Simulation summary

Task: estimate the DFT-PBEsol result for L12 AuPd3 (space group Pm-3m).
Answer: lowest optical-branch frequency at the BZ center (negative for an imaginary mode) 129.1 1/cm, mean linear expansion coefficient α at 300 K 10.66 ppm/°C, mode-averaged Grüneisen parameter at T = 300 K 2.320, isobaric heat capacity Cp at T = 300 K 101.52 J/(mol K) and standard entropy at 298.15 K 151.08 J/(mol K)

Q: What does DFT-PBEsol give for tetragonal LuAg2 (space group I4/mmm)?
A: The lowest optical-branch frequency at the BZ center (negative for an imaginary mode) is 118.5 1/cm, the mean linear expansion coefficient α at 300 K is 14.16 ppm/°C, the CTE perpendicular to c at 300 K is 13.92 ppm/°C, the CTE ∥ c at 300 K is 14.63 ppm/°C, the mode-averaged Grüneisen parameter at T = 300 K is 1.937 and the isobaric heat capacity Cp at T = 300 K is 75.81 J/(mol K).

Task: estimate the PET-OMAD-S (machine-learned potential) result for LiPtAl2 (space group Fm-3m).
Answer: lowest optical-branch frequency at the BZ center (negative for an imaginary mode) 191.5 1/cm, mean linear expansion coefficient α at 300 K 12.33 ppm/°C, mode-averaged Grüneisen parameter at T = 300 K 1.714, isobaric heat capacity Cp at T = 300 K 88.08 J/(mol K) and standard entropy at 298.15 K 101.92 J/(mol K)

Task: estimate the DFT-PBEsol result for cubic LiZnP (space group F-43m).
Answer: lowest optical-branch frequency at the BZ center (negative for an imaginary mode) 236.0 1/cm, mean linear expansion coefficient α at 300 K 15.00 ppm/°C, mode-averaged Grüneisen parameter at T = 300 K 1.345, isobaric heat capacity Cp at T = 300 K 66.12 J/(mol K) and standard entropy at 298.15 K 73.47 J/(mol K)

Task: estimate the DFT-PBEsol result for AlB2-type TaB2 (space group P6/mmm).
Answer: lowest optical-branch frequency at the BZ center (negative for an imaginary mode) 413.0 1/cm, mean linear expansion coefficient α at 300 K 6.170 ppm/°C, CTE perpendicular to c at 300 K 3.264 ppm/°C, CTE ∥ c at 300 K 11.98 ppm/°C, mode-averaged Grüneisen parameter at T = 300 K 1.933 and isobaric heat capacity Cp at T = 300 K 50.49 J/(mol K)
Experiment gives it a linear thermal expansion coefficient of 8.2 10⁻⁶/K, a linear thermal expansion coefficient of 5.85 10⁻⁶/K (polycrystal, in the basal plane, 298 to 1023 K, high-temperature X-ray diffraction), a linear thermal expansion coefficient of 7.14 10⁻⁶/K (polycrystal, along c, 298 to 1023 K, high-temperature X-ray diffraction) and a heat capacity of 48.1 J/(mol K) (hexagonal, 298 K).

Q: What does DFT-PBEsol give for SiC (space group P-6m2)?
A: The lowest optical-branch frequency at the BZ center (negative for an imaginary mode) is 161.4 1/cm, the mean linear expansion coefficient α at 300 K is 2.106 ppm/°C, the CTE perpendicular to c at 300 K is 2.188 ppm/°C, the CTE ∥ c at 300 K is 1.942 ppm/°C, the mode-averaged Grüneisen parameter at T = 300 K is 0.577 and the isobaric heat capacity Cp at T = 300 K is 28.78 J/(mol K).
Experimentally, SiC (6H, P63mc) has a linear thermal expansion coefficient of 4.2 10⁻⁶/K (in the basal plane). Experimentally, SiC (alpha, P63mc) has a heat capacity of 26.8 J/(mol K) (ceramic, 298 K, sintered, drop calorimeter). Experimentally, SiC (phase not stated) has a linear thermal expansion coefficient of 4.3 10⁻⁶/K (engineering ceramic) and a Grüneisen parameter of 0.76 (300 K). Experimentally, SiC (α, P63mc) has a linear thermal expansion coefficient of 4.7 10⁻⁶/K (along c).

Q: What does PET-OMAD-S (machine-learned potential) give for gamma-MoC (space group P-6m2) (at 2.5 GPa)?
A: The lowest optical-branch frequency at the BZ center (negative for an imaginary mode) is 590.0 1/cm, the mean linear expansion coefficient α at 300 K is 4.478 ppm/°C, the CTE perpendicular to c at 300 K is 4.317 ppm/°C, the CTE ∥ c at 300 K is 4.800 ppm/°C, the mode-averaged Grüneisen parameter at T = 300 K is 1.531 and the isobaric heat capacity Cp at T = 300 K is 35.44 J/(mol K).
When MoC (hexagonal) at ambient pressure is measured, the linear thermal expansion coefficient is 5.76 10⁻⁶/K. When MoC (phase not stated) at ambient pressure is measured, the linear thermal expansion coefficient is 5.67 10⁻⁶/K (298 to 1273 K) and the heat capacity is 8.99 cal/(mol K) (298 K).

Task: estimate the PET-OMAD-S (machine-learned potential) result for Ir2P (space group Fm-3m).
Answer: lowest optical-branch frequency at the BZ center (negative for an imaginary mode) 182.1 1/cm, mean linear expansion coefficient α at 300 K 6.039 ppm/°C, mode-averaged Grüneisen parameter at T = 300 K 1.976, isobaric heat capacity Cp at T = 300 K 68.67 J/(mol K) and standard entropy at 298.15 K 91.98 J/(mol K)

Task: estimate the DFT-PBEsol result for wurtzite BP.
Answer: lowest optical-branch frequency at the BZ center (negative for an imaginary mode) 209.6 1/cm, mean linear expansion coefficient α at 300 K 2.793 ppm/°C, CTE perpendicular to c at 300 K 2.715 ppm/°C, CTE ∥ c at 300 K 2.949 ppm/°C, mode-averaged Grüneisen parameter at T = 300 K 0.674 and isobaric heat capacity Cp at T = 300 K 29.42 J/(mol K)
As measured, BP (zincblende, F-43m) has a linear thermal expansion coefficient of 3.65 10⁻⁶/K and a heat capacity of 30.25 J/(mol K) (298.15 K).

Task: estimate the DFT-PBEsol result for chalcopyrite ZnSnAs2 (space group I-42d).
Answer: lowest optical-branch frequency at the BZ center (negative for an imaginary mode) 58.58 1/cm, mean linear expansion coefficient α at 300 K 5.622 ppm/°C, mode-averaged Grüneisen parameter at T = 300 K 0.658, isobaric heat capacity Cp at T = 300 K 94.80 J/(mol K) and standard entropy at 298.15 K 147.40 J/(mol K)
In the lab, it shows a heat capacity of 96.4 J/(mol K) and a standard entropy of 163.7 J/(mol K).

Task: estimate the DFT-PBEsol result for scheelite-type PbWO4 (space group I4_1/a).
Answer: lowest optical-branch frequency at the BZ center (negative for an imaginary mode) 52.01 1/cm, mean linear expansion coefficient α at 300 K 14.25 ppm/°C, mode-averaged Grüneisen parameter at T = 300 K 1.427, isobaric heat capacity Cp at T = 300 K 120.18 J/(mol K) and standard entropy at 298.15 K 165.24 J/(mol K)
Measurements on it find a linear thermal expansion coefficient of 12.7 10⁻⁶/K (PbWO4-I, scheelite type, in the basal plane, 300 to 450 K), a heat capacity of 28.63 cal/(mol K) (298 K) and a standard entropy of 168 J/(mol K) (tetragonal).

Task: estimate the DFT-PBEsol result for α-Ti (space group P6_3/mmc) (P = 15 GPa).
Answer: lowest optical-branch frequency at the BZ center (negative for an imaginary mode) 113.8 1/cm, mode-averaged Grüneisen parameter at T = 300 K 0.717, isobaric heat capacity Cp at T = 300 K 23.67 J/(mol K) and standard entropy at 298.15 K 29.43 J/(mol K)
As measured, Ti (P63/mmc) at ambient pressure has a Grüneisen parameter of 1.09 and a standard entropy of 30.6 J/(mol K) (298 K). As measured, Ti (α, P63/mmc) at ambient pressure has a heat capacity of 24.8 J/(mol K) (293 K).

Q: What does PET-OMAD-S (machine-learned potential) give for CaGaGeH (space group P3m1)?
A: The lowest optical-branch frequency at the BZ center (negative for an imaginary mode) is 143.4 1/cm, the mean linear expansion coefficient α at 300 K is 24.12 ppm/°C, the CTE perpendicular to c at 300 K is 5.586 ppm/°C, the CTE ∥ c at 300 K is 61.19 ppm/°C, the mode-averaged Grüneisen parameter at T = 300 K is 1.873 and the isobaric heat capacity Cp at T = 300 K is 81.28 J/(mol K).

Task: estimate the DFT-PBEsol result for half-Heusler TiPtSn (space group F-43m).
Answer: lowest optical-branch frequency at the BZ center (negative for an imaginary mode) 184.1 1/cm, mean linear expansion coefficient α at 300 K 7.222 ppm/°C, mode-averaged Grüneisen parameter at T = 300 K 1.647, isobaric heat capacity Cp at T = 300 K 71.07 J/(mol K) and standard entropy at 298.15 K 99.21 J/(mol K)

Task: estimate the PET-OMAD-S (machine-learned potential) result for tetragonal ordered AlP0.5Sb0.5 (space group P-4m2).
Answer: lowest optical-branch frequency at the BZ center (negative for an imaginary mode) 92.09 1/cm, mean linear expansion coefficient α at 300 K 5.702 ppm/°C, mode-averaged Grüneisen parameter at T = 300 K 0.741, isobaric heat capacity Cp at T = 300 K 43.98 J/(mol K) and standard entropy at 298.15 K 55.54 J/(mol K)

Q: What does PET-OMAD-S (machine-learned potential) give for A15 Mo3Ge?
A: The lowest optical-branch frequency at the BZ center (negative for an imaginary mode) is 135.6 1/cm, the mean linear expansion coefficient α at 300 K is 6.378 ppm/°C, the mode-averaged Grüneisen parameter at T = 300 K is 1.721, the isobaric heat capacity Cp at T = 300 K is 93.20 J/(mol K) and the standard entropy at 298.15 K is 112.92 J/(mol K).

Q: What does PET-OMAD-S (machine-learned potential) give for rhombohedral ordered CdSe0.5Te0.5 (space group R3m)?
A: The lowest optical-branch frequency at the BZ center (negative for an imaginary mode) is 28.15 1/cm, the mean linear expansion coefficient α at 300 K is 5.465 ppm/°C, the mode-averaged Grüneisen parameter at T = 300 K is 0.566, the isobaric heat capacity Cp at T = 300 K is 48.60 J/(mol K) and the standard entropy at 298.15 K is 90.70 J/(mol K).

Task: estimate the PET-OMAD-S (machine-learned potential) result for L21 TiNi2Ga.
Answer: lowest optical-branch frequency at the BZ center (negative for an imaginary mode) 120.0 1/cm, mean linear expansion coefficient α at 300 K 14.39 ppm/°C, mode-averaged Grüneisen parameter at T = 300 K 2.307, isobaric heat capacity Cp at T = 300 K 96.56 J/(mol K) and standard entropy at 298.15 K 132.16 J/(mol K)

Q: What does DFT-PBEsol give for L12 ScAl3?
A: The lowest optical-branch frequency at the BZ center (negative for an imaginary mode) is 240.6 1/cm, the mean linear expansion coefficient α at 300 K is 12.61 ppm/°C, the mode-averaged Grüneisen parameter at T = 300 K is 1.569, the isobaric heat capacity Cp at T = 300 K is 91.16 J/(mol K) and the standard entropy at 298.15 K is 93.56 J/(mol K).
As measured, ScAl3 (Pm-3m) has a linear thermal expansion coefficient of 16 10⁻⁶/K (polycrystal, 298 to 1173 K, push-rod dilatometry).

Q: What does DFT-PBEsol give for Ge5Sn (space group I-4m2)?
A: The lowest optical-branch frequency at the BZ center (negative for an imaginary mode) is 56.63 1/cm, the mean linear expansion coefficient α at 300 K is 5.512 ppm/°C, the mode-averaged Grüneisen parameter at T = 300 K is 0.643, the isobaric heat capacity Cp at T = 300 K is 140.82 J/(mol K) and the standard entropy at 298.15 K is 210.96 J/(mol K).

Task: estimate the PET-OMAD-S (machine-learned potential) result for antifluorite Rb2Se.
Answer: lowest optical-branch frequency at the BZ center (negative for an imaginary mode) 77.24 1/cm, mean linear expansion coefficient α at 300 K 22.07 ppm/°C, mode-averaged Grüneisen parameter at T = 300 K 1.023, isobaric heat capacity Cp at T = 300 K 75.48 J/(mol K) and standard entropy at 298.15 K 159.66 J/(mol K)
Experiment gives it a heat capacity of 74.7 J/(mol K) (powder, 298.15 K, from fit to data at 310-800 K, differential scanning calorimetry).

Q: What does PET-OMAD-S (machine-learned potential) give for chalcopyrite ZnGeP2 (space group I-42d)?
A: The lowest optical-branch frequency at the BZ center (negative for an imaginary mode) is 93.20 1/cm, the mean linear expansion coefficient α at 300 K is 4.681 ppm/°C, the mode-averaged Grüneisen parameter at T = 300 K is 0.609, the isobaric heat capacity Cp at T = 300 K is 87.92 J/(mol K) and the standard entropy at 298.15 K is 107.88 J/(mol K).
As measured, it has a linear thermal expansion coefficient of 7.8 10⁻⁶/K (tetragonal, single crystal, along a), a heat capacity of 78.4 J/(mol K) (single crystal) and a standard entropy of 121.4 J/(mol K).

Task: estimate the PET-OMAD-S (machine-learned potential) result for cubic BaSnO3 (P = 20 GPa).
Answer: lowest optical-branch frequency at the BZ center (negative for an imaginary mode) 158.3 1/cm, mean linear expansion coefficient α at 300 K 5.893 ppm/°C, mode-averaged Grüneisen parameter at T = 300 K 1.640, isobaric heat capacity Cp at T = 300 K 99.80 J/(mol K) and standard entropy at 298.15 K 110.80 J/(mol K)
Measurements on BaSnO3 (Pm-3m) at ambient pressure find a linear thermal expansion coefficient of 9.3 10⁻⁶/K (polycrystal, 95% dense, 300 to 1773 K).

Q: What does DFT-PBE give for α-Li2O?
A: The lowest optical-branch frequency at the BZ center (negative for an imaginary mode) is 420.6 1/cm, the mean linear expansion coefficient α at 300 K is 21.48 ppm/°C, the mode-averaged Grüneisen parameter at T = 300 K is 1.451, the isobaric heat capacity Cp at T = 300 K is 54.96 J/(mol K) and the standard entropy at 298.15 K is 38.67 J/(mol K).
Experiment gives Li2O (Fm-3m) a linear thermal expansion coefficient of 33.6 10⁻⁶/K (300 to 1280 K, mean linear coefficient), a heat capacity of 54.1 J/(mol K) (298 K) and a standard entropy of 37.6 J/(mol K) (298 K).

Task: estimate the DFT-PBEsol result for tetragonal RuO2 (space group P4_2/mnm).
Answer: lowest optical-branch frequency at the BZ center (negative for an imaginary mode) 179.2 1/cm, mean linear expansion coefficient α at 300 K 3.142 ppm/°C, mode-averaged Grüneisen parameter at T = 300 K 0.889, isobaric heat capacity Cp at T = 300 K 55.23 J/(mol K) and standard entropy at 298.15 K 48.09 J/(mol K)
Experiment gives RuO2 (P42/mnm) a linear thermal expansion coefficient of 3.6 10⁻⁶/K (polycrystal, 293 K) and a heat capacity of 56.52 J/(mol K) (298 K).

Q: What does DFT-PBEsol give for InGaAl2N4 (space group P-42m)?
A: The lowest optical-branch frequency at the BZ center (negative for an imaginary mode) is 152.8 1/cm, the mean linear expansion coefficient α at 300 K is 3.494 ppm/°C, the mode-averaged Grüneisen parameter at T = 300 K is 0.781, the isobaric heat capacity Cp at T = 300 K is 137.44 J/(mol K) and the standard entropy at 298.15 K is 120.48 J/(mol K).

Task: estimate the DFT-PBEsol result for tetragonal LaAgSb2 (space group P4/nmm).
Answer: lowest optical-branch frequency at the BZ center (negative for an imaginary mode) 54.30 1/cm, mean linear expansion coefficient α at 300 K 13.65 ppm/°C, mode-averaged Grüneisen parameter at T = 300 K 1.765, isobaric heat capacity Cp at T = 300 K 100.40 J/(mol K) and standard entropy at 298.15 K 176.52 J/(mol K)
Experiment gives it a linear thermal expansion coefficient of 15 10⁻⁶/K (single crystal, 300 K, capacitive dilatometry of Bud'ko et al.).

Q: What does DFT-PBEsol give for tetragonal ordered Ga0.25Al0.75Sb (space group P-4m2)?
A: The lowest optical-branch frequency at the BZ center (negative for an imaginary mode) is 52.88 1/cm, the mean linear expansion coefficient α at 300 K is 4.636 ppm/°C, the mode-averaged Grüneisen parameter at T = 300 K is 0.564, the isobaric heat capacity Cp at T = 300 K is 46.18 J/(mol K) and the standard entropy at 298.15 K is 69.28 J/(mol K).

Task: estimate the PET-OMAD-S (machine-learned potential) result for chalcopyrite LiAlTe2.
Answer: lowest optical-branch frequency at the BZ center (negative for an imaginary mode) 44.17 1/cm, mean linear expansion coefficient α at 300 K 12.71 ppm/°C, mode-averaged Grüneisen parameter at T = 300 K 0.859, isobaric heat capacity Cp at T = 300 K 91.76 J/(mol K) and standard entropy at 298.15 K 142.84 J/(mol K)

Q: What does DFT-PBEsol give for tetragonal HfNi2Si2 (space group I4/mmm)?
A: The lowest optical-branch frequency at the BZ center (negative for an imaginary mode) is 139.2 1/cm, the mean linear expansion coefficient α at 300 K is 8.788 ppm/°C, the mode-averaged Grüneisen parameter at T = 300 K is 1.813, the isobaric heat capacity Cp at T = 300 K is 111.70 J/(mol K) and the standard entropy at 298.15 K is 132.75 J/(mol K).

Q: What does DFT-PBEsol give for cubic LiPdGa2 (space group Fm-3m)?
A: The lowest optical-branch frequency at the BZ center (negative for an imaginary mode) is 147.4 1/cm, the mean linear expansion coefficient α at 300 K is 18.86 ppm/°C, the mode-averaged Grüneisen parameter at T = 300 K is 2.054, the isobaric heat capacity Cp at T = 300 K is 95.60 J/(mol K) and the standard entropy at 298.15 K is 134.48 J/(mol K).

Task: estimate the PET-OMAD-S (machine-learned potential) result for epsilon-ZrH2.
Answer: lowest optical-branch frequency at the BZ center (negative for an imaginary mode) 1066 1/cm, mean linear expansion coefficient α at 300 K 11.28 ppm/°C, mode-averaged Grüneisen parameter at T = 300 K 2.276, isobaric heat capacity Cp at T = 300 K 30.90 J/(mol K) and standard entropy at 298.15 K 35.22 J/(mol K)
In the lab, it shows a linear thermal expansion coefficient of 9.3 10⁻⁶/K (polycrystal, 297 to 573 K, X-ray diffraction), a heat capacity of 31 J/(mol K) (single crystal, 298 K) and a standard entropy of 35 J/(mol K) (single crystal, 298 K).